crystal, space group, case, experiment, method, result
YCo2Ge2, "I4/mmm, no. 139", (001) in-plane biaxial strain of +3%, -, MACE-MPA-0 (machine-learned potential), V/N 17 Å^3/atom
CrFe4Rh5, P4/mmm, -, -, r²SCAN, electric field gradient (EFG) Vzz at chromium nuclei -1.43 ×10²¹ V/m²; chromium electric field gradient (EFG) asymmetry parameter 0.00; Cr NQCC (absolute value) 5.19 MHz; highest ν_NQR(Cr) 2.59 MHz
ordered CuS0.5Te0.5, "R3m, no. 160", -, -, PET-OMAD-S (machine-learned potential), bulk modulus 75 GPa
La3Mg7Ag2, R-3m, -, -, r²SCAN, interband imaginary permittivity ε″ at 0.5 eV 102; interband imaginary permittivity ε″ at 0.75 eV 67; interband imaginary permittivity ε″ at 1 eV 42; interband imaginary permittivity ε″ at 1.25 eV 23; interband imaginary permittivity ε″ at 1.5 eV 21; interband imaginary permittivity ε″ at 2 eV 16
Y2CoSe2F4, "P3m1, no. 156", -, -, r²SCAN+rVV10, ρ_calc 5.53 g/cm³; energy relative to competing phases 35 meV atom⁻¹; cohesive energy (E_coh) 5.64 eV atom⁻¹; D(EF) 0.06 per eV per atom
Mo3Hg, "Pm-3n, no. 223", -, -, MS-B86bl, V/N 16 Å^3/atom
ZrIr3B4, P63/m, "(10-10) surface, ending in Ir over B", -, r²SCAN, work function 5.1 eV
Tl6TaVS8, "P-43m, no. 215", -, -, HSE06, calculated band-gap energy 2.8 eV
sodium tetrahydridogallate, "Cmcm, no. 63", -, -, r²SCAN, G-modulus 8.7 GPa; elastic modulus 22.0 GPa; transverse contraction ratio 0.27; ρ_calc 2.06 g/cm³; bulk modulus B 15.6 GPa; universal elastic anisotropy index 1.9
Sr2FeMoO6, I4/m, -, Sr2FeMoO6 (I4/mmm): volume = 12.28 Å³/atom (diffraction), r²SCAN, V/N 12 Å^3/atom
Rb3AmV2O8, "P-3m1, no. 164", -, -, r²SCAN, magnetic moment 0.4 μB per atom
TlCuSnTe3, "P2_1/m, no. 11", -, -, r²SCAN, density of electronic states g(E) within roughly 0.4 eV on either side of the Fermi level 0.203 states/eV per atom
CaSn, Cmcm, -, -, LDA, V/N 28 Å^3/atom
C15H14O5, "P-1, no. 2", -, -, r²SCAN+rVV10, V/N 9 Å^3/atom
TlZnGaBr4, "P2_1/m, no. 11", -, -, r²SCAN+rVV10, formation energy from the elements -0.8 eV atom⁻¹
ErMoO4F, "P2_1/c, no. 14", antisite O on the F sublattice (O_F), -, r²SCAN with HSE06 band edges, N_unpaired (q = +3) 0.00; N_unpaired (q = +2) 1; N_unpaired (q = +1) 0.00; N_unpaired (q = 0) 1; N_unpaired (q = -1) 0.00